First ionization energy
- carbon: 11.26 eV
- magnesium: 7.65 eV
- lutetium: 5.43 eV
- zirconium: 6.63 eV
- cesium: 3.89 eV
- bromine: 11.81 eV
- Cm: 5.99 eV
- mercury: 10.44 eV
- tellurium: 9.01 eV
- aluminum: 5.99 eV